{"formula": "HfRh3", "sg": "Pm-3m", "case": "-3.6% biaxial strain in the (001) plane, other dimensions held", "xc": "DFT (PBEsol)", "phonon contribution to the basal-plane electrical resistivity at room temperature [μΩ-cm]": 7.936, "phonon resistivity ρph parallel to c at room temperature [μΩ-cm]": 8.576, "electron-phonon mass enhancement parameter λ": 0.304, "electron mean free path λ (300 K) [nm]": 10.15}
{"formula": "AlB2-type tantalum diboride", "xc": "r2SCAN meta-GGA", "phonon contribution to the basal-plane electrical resistivity at room temperature [μΩ-cm]": 11.69, "phonon resistivity ρph parallel to c at room temperature [μΩ-cm]": 11.72, "electron-phonon mass enhancement parameter λ": 1.115, "electron mean free path λ (300 K) [nm]": 5.580, "experiment": "resistivity 37 μΩ cm (hexagonal), resistivity 14 μΩ cm (295 K, handbook value)"}
{"formula": "ZrWN", "sg": "P3m1", "case": "at the lattice parameters of TiWN", "xc": "DFT (PBEsol)", "phonon contribution to the basal-plane electrical resistivity at room temperature [μΩ-cm]": 14.80, "phonon resistivity ρph parallel to c at room temperature [μΩ-cm]": 10.45, "electron-phonon mass enhancement parameter λ": 0.421, "electron mean free path λ (300 K) [nm]": 8.668}
{"formula": "palladium", "sg": "Fm3̄m", "case": "+0.75% (001) biaxial strain", "xc": "DFT (PBEsol)", "phonon contribution to the basal-plane electrical resistivity at room temperature [μΩ-cm]": 8.271, "phonon resistivity ρph parallel to c at room temperature [μΩ-cm]": 8.518, "electron-phonon mass enhancement parameter λ": 0.348, "electron mean free path λ (300 K) [nm]": 7.438, "experiment": "unstrained Pd (Fm-3m): resistivity 10.8 μΩ cm (293 K); unstrained Pd (fcc, Fm-3m): resistivity 10.8 μΩ cm (273 K)"}
{"formula": "body-centered cubic rubidium", "case": "-0.8% (001) biaxial strain", "xc": "r2SCAN meta-GGA", "remark": "doubtful: the k-mesh, or the interpolation on it, may be too coarse", "phonon contribution to the basal-plane electrical resistivity at room temperature [μΩ-cm]": 4.981, "phonon resistivity ρph parallel to c at room temperature [μΩ-cm]": 4.975, "electron-phonon mass enhancement parameter λ": 0.098, "electron mean free path λ (300 K) [nm]": 53.42, "experiment": "unstrained Rb (bcc, Im-3m): resistivity 12.1 μΩ cm, resistivity 12.5 μΩ cm (293.15 K)"}
{"formula": "NbCu₂Ir", "sg": "P4/mmm", "case": "at the lattice parameters of NbRu₂Ir", "xc": "DFT (PBEsol)", "phonon contribution to the basal-plane electrical resistivity at room temperature [μΩ-cm]": 32.34, "phonon resistivity ρph parallel to c at room temperature [μΩ-cm]": 72.49, "electron-phonon mass enhancement parameter λ": 0.830, "electron mean free path λ (300 K) [nm]": 2.310}
{"formula": "fcc copper", "case": "+1.5% (001) biaxial strain", "xc": "DFT (PBEsol)", "phonon contribution to the basal-plane electrical resistivity at room temperature [μΩ-cm]": 1.703, "phonon resistivity ρph parallel to c at room temperature [μΩ-cm]": 1.722, "electron-phonon mass enhancement parameter λ": 0.121, "electron mean free path λ (300 K) [nm]": 39.58, "experiment": "unstrained Cu (Fm-3m): resistivity 1.673 μΩ cm (293 K), electron–phonon coupling constant 0.13 (average over Fermi surface)"}
{"formula": "IrPtNiAl₃", "sg": "P4mm", "xc": "r2SCAN meta-GGA", "phonon contribution to the basal-plane electrical resistivity at room temperature [μΩ-cm]": 12.84, "phonon resistivity ρph parallel to c at room temperature [μΩ-cm]": 13.29, "electron-phonon mass enhancement parameter λ": 0.427, "electron mean free path λ (300 K) [nm]": 17.32}
{"formula": "titanium hydride", "sg": "I4/mmm", "case": "at the lattice parameters of ZrH₂", "xc": "DFT (PBEsol)", "phonon contribution to the basal-plane electrical resistivity at room temperature [μΩ-cm]": 32.57, "phonon resistivity ρph parallel to c at room temperature [μΩ-cm]": 29.85, "electron-phonon mass enhancement parameter λ": 0.219, "electron mean free path λ (300 K) [nm]": 6.710, "experiment": "unstrained TiH2 (Fm-3m): resistivity 71 μΩ cm (polycrystal, 298 K, AC impedance at 10 Hz)"}
{"formula": "AlB2-type scandium diboride", "xc": "r2SCAN meta-GGA", "phonon contribution to the basal-plane electrical resistivity at room temperature [μΩ-cm]": 8.458, "phonon resistivity ρph parallel to c at room temperature [μΩ-cm]": 9.354, "electron-phonon mass enhancement parameter λ": 0.319, "electron mean free path λ (300 K) [nm]": 13.48, "experiment": "resistivity 55 μΩ cm, resistivity 55 μΩ cm (293 K, approximate, read from a figure)"}
{"formula": "Ag₃In", "sg": "P3̄m1", "xc": "r2SCAN meta-GGA", "remark": "doubtful", "phonon contribution to the basal-plane electrical resistivity at room temperature [μΩ-cm]": 5.569}
{"formula": "hcp lithium", "case": "uniaxial [0001] strain of -3%", "xc": "r2SCAN meta-GGA", "phonon contribution to the basal-plane electrical resistivity at room temperature [μΩ-cm]": 9.349, "phonon resistivity ρph parallel to c at room temperature [μΩ-cm]": 8.370, "electron-phonon mass enhancement parameter λ": 0.350, "electron mean free path λ (300 K) [nm]": 11.81, "experiment": "unstrained Li (Im-3m): resistivity 8.55 μΩ cm (273 K, conductivity), resistivity 8.5 μΩ cm (273 K, ideal part, residual resistivity excluded); unstrained Li (phase not stated): electron–phonon coupling constant 0.41 (empirical, from tunnelling, Tc and specific heat)"}
{"formula": "scandium monosulfide", "sg": "P6₃/mmc", "xc": "DFT (PBEsol)", "phonon contribution to the basal-plane electrical resistivity at room temperature [μΩ-cm]": 30.32, "phonon resistivity ρph parallel to c at room temperature [μΩ-cm]": 21.45, "electron-phonon mass enhancement parameter λ": 0.337, "electron mean free path λ (300 K) [nm]": 5.557, "experiment": "ScS (Fm-3m): resistivity 20 μΩ cm (300 K); ScS (rocksalt, Fm-3m): electron–phonon coupling constant 0.61 (ceramic, by McMillan's formula, specific heat with McMillan formula)"}
{"formula": "W₂VN₃", "sg": "P6̄m2", "case": "at the lattice parameters of Nb₂VN₃", "xc": "r2SCAN meta-GGA", "remark": "doubtful", "phonon contribution to the basal-plane electrical resistivity at room temperature [μΩ-cm]": 29.05}
{"formula": "HfZrBSi", "sg": "P4/mmm", "case": "on the lattice of HfZrCSi", "xc": "DFT (PBEsol)", "phonon contribution to the basal-plane electrical resistivity at room temperature [μΩ-cm]": 9.695, "phonon resistivity ρph parallel to c at room temperature [μΩ-cm]": 9.656, "electron-phonon mass enhancement parameter λ": 0.317, "electron mean free path λ (300 K) [nm]": 12.71}
{"formula": "Ni3Si", "sg": "Pm-3m", "case": "+1.6% uniaxial strain along [111], other dimensions held", "xc": "DFT (PBEsol)", "remark": "doubtful", "phonon contribution to the basal-plane electrical resistivity at room temperature [μΩ-cm]": 38.89, "phonon resistivity ρph parallel to c at room temperature [μΩ-cm]": 40.26, "electron-phonon mass enhancement parameter λ": 0.114, "electron mean free path λ (300 K) [nm]": 10.44, "experiment": "unstrained Ni3Si (Pm-3m): resistivity 93 μΩ cm (293 K), resistivity 80 μΩ cm (295 K, lower end of the range 80–90 quoted in a review's table)"}
{"formula": "hcp cadmium", "xc": "r2SCAN meta-GGA", "phonon contribution to the basal-plane electrical resistivity at room temperature [μΩ-cm]": 9.342, "phonon resistivity ρph parallel to c at room temperature [μΩ-cm]": 13.46, "electron-phonon mass enhancement parameter λ": 0.596, "electron mean free path λ (300 K) [nm]": 12.88, "experiment": "resistivity 6.54 μΩ cm (hcp, in the basal plane, 298 K), resistivity 7.73 μΩ cm (along c, 273 K), electron–phonon coupling constant 0.4"}
{"formula": "Cu3Au-type Pt₃In", "case": "-1% (001) biaxial strain", "xc": "DFT (PBEsol)", "phonon contribution to the basal-plane electrical resistivity at room temperature [μΩ-cm]": 18.96, "phonon resistivity ρph parallel to c at room temperature [μΩ-cm]": 20.53, "electron-phonon mass enhancement parameter λ": 0.388, "electron mean free path λ (300 K) [nm]": 5.843}
{"formula": "indium", "sg": "I4/mmm", "xc": "DFT (PBEsol)", "phonon contribution to the basal-plane electrical resistivity at room temperature [μΩ-cm]": 8.551, "phonon resistivity ρph parallel to c at room temperature [μΩ-cm]": 8.997, "electron-phonon mass enhancement parameter λ": 1.044, "electron mean free path λ (300 K) [nm]": 8.287, "experiment": "resistivity 8.3 μΩ cm (tetragonal, single crystal, in the basal plane, 298 K), resistivity 8 μΩ cm (tetragonal, single crystal, along c, 298 K), electron–phonon coupling constant 0.805 (inversion of superconducting tunnelling spectra)"}
{"formula": "CuAl₆", "sg": "R3̄", "xc": "DFT (PBEsol)", "phonon contribution to the basal-plane electrical resistivity at room temperature [μΩ-cm]": 5.569, "phonon resistivity ρph parallel to c at room temperature [μΩ-cm]": 5.631, "electron-phonon mass enhancement parameter λ": 0.472, "electron mean free path λ (300 K) [nm]": 13.04}
{"formula": "Ti2CS", "sg": "P63/mmc", "case": "-1% biaxial strain in the (0001) plane", "xc": "DFT (PBEsol)", "phonon contribution to the basal-plane electrical resistivity at room temperature [μΩ-cm]": 13.15, "phonon resistivity ρph parallel to c at room temperature [μΩ-cm]": 15.13, "electron mean free path λ (300 K) [nm]": 21.91, "experiment": "unstrained Ti2CS (211 MAX phase, P63/mmc): resistivity 52 μΩ cm (300 K)"}
{"formula": "TiSb2", "sg": "I4/mcm", "case": "+1.5% biaxial strain in the (001) plane", "xc": "r2SCAN meta-GGA", "remark": "doubtful", "phonon contribution to the basal-plane electrical resistivity at room temperature [μΩ-cm]": 66.58, "phonon resistivity ρph parallel to c at room temperature [μΩ-cm]": 43.77, "electron-phonon mass enhancement parameter λ": 0.114, "electron mean free path λ (300 K) [nm]": 14.45}
{"formula": "Zr₂Ni", "sg": "I4/mcm", "xc": "DFT (PBEsol)", "phonon contribution to the basal-plane electrical resistivity at room temperature [μΩ-cm]": 63.23, "phonon resistivity ρph parallel to c at room temperature [μΩ-cm]": 72.25, "electron-phonon mass enhancement parameter λ": 0.726, "electron mean free path λ (300 K) [nm]": 2.303}
{"formula": "WMo₂", "sg": "P3̄m1", "xc": "r2SCAN meta-GGA", "phonon contribution to the basal-plane electrical resistivity at room temperature [μΩ-cm]": 5.644, "phonon resistivity ρph parallel to c at room temperature [μΩ-cm]": 5.363, "electron-phonon mass enhancement parameter λ": 0.355, "electron mean free path λ (300 K) [nm]": 14.47}
{"formula": "NiAs-type PtSn", "sg": "P6₃/mmc", "case": "-3.6% (0001) biaxial strain", "xc": "DFT (PBEsol)", "phonon contribution to the basal-plane electrical resistivity at room temperature [μΩ-cm]": 9.051, "phonon resistivity ρph parallel to c at room temperature [μΩ-cm]": 15.88, "electron-phonon mass enhancement parameter λ": 0.468, "electron mean free path λ (300 K) [nm]": 10.96}
{"formula": "rutile ruthenium dioxide", "xc": "r2SCAN meta-GGA", "phonon contribution to the basal-plane electrical resistivity at room temperature [μΩ-cm]": 30.95, "phonon resistivity ρph parallel to c at room temperature [μΩ-cm]": 36.66, "electron-phonon mass enhancement parameter λ": 0.651, "electron mean free path λ (300 K) [nm]": 5.522, "experiment": "resistivity 35.2 μΩ cm (rutile, 300 K), resistivity 36 μΩ cm (along c, 295 K, AC four-probe)"}
{"formula": "shandite Ni₃Sn₂S₂", "xc": "DFT (PBEsol)", "phonon contribution to the basal-plane electrical resistivity at room temperature [μΩ-cm]": 34.61, "phonon resistivity ρph parallel to c at room temperature [μΩ-cm]": 80.20, "electron-phonon mass enhancement parameter λ": 0.399, "electron mean free path λ (300 K) [nm]": 5.840, "experiment": "resistivity 40 μΩ cm (polycrystal, 98% dense, 300 K, Linseis LSR3-800)"}
{"formula": "WHfN₂", "sg": "P6̄m2", "xc": "DFT (PBEsol)", "remark": "doubtful", "phonon contribution to the basal-plane electrical resistivity at room temperature [μΩ-cm]": 23.70, "phonon resistivity ρph parallel to c at room temperature [μΩ-cm]": 246.3, "electron-phonon mass enhancement parameter λ": 0.148, "electron mean free path λ (300 K) [nm]": 14.07}
{"formula": "NaAg₂", "sg": "Fd3̄m", "case": "+0.5% (001) biaxial strain", "xc": "DFT (PBEsol)", "phonon contribution to the basal-plane electrical resistivity at room temperature [μΩ-cm]": 5.287, "phonon resistivity ρph parallel to c at room temperature [μΩ-cm]": 5.295, "electron-phonon mass enhancement parameter λ": 0.184, "electron mean free path λ (300 K) [nm]": 26.77}
{"formula": "SnN₃", "sg": "R3̄m", "xc": "DFT (PBEsol)", "remark": "doubtful", "phonon contribution to the basal-plane electrical resistivity at room temperature [μΩ-cm]": 105.9, "phonon resistivity ρph parallel to c at room temperature [μΩ-cm]": 37.55, "electron-phonon mass enhancement parameter λ": 0.702, "electron mean free path λ (300 K) [nm]": 22.41}
{"formula": "TaZrC₂", "sg": "P4̄m2", "xc": "DFT (PBEsol)", "phonon contribution to the basal-plane electrical resistivity at room temperature [μΩ-cm]": 17.10, "phonon resistivity ρph parallel to c at room temperature [μΩ-cm]": 18.40, "electron-phonon mass enhancement parameter λ": 0.377, "electron mean free path λ (300 K) [nm]": 8.593}
{"formula": "fluorite-type cobalt disilicide", "sg": "Fm3̄m", "case": "uniaxial [001] strain of -3%", "xc": "r2SCAN meta-GGA", "phonon contribution to the basal-plane electrical resistivity at room temperature [μΩ-cm]": 8.731, "phonon resistivity ρph parallel to c at room temperature [μΩ-cm]": 9.543, "electron-phonon mass enhancement parameter λ": 0.390, "electron mean free path λ (300 K) [nm]": 11.01, "experiment": "unstrained CoSi2 (Fm-3m): resistivity 15 μΩ cm (single crystal, 298 K, high residual resistivity from defects)"}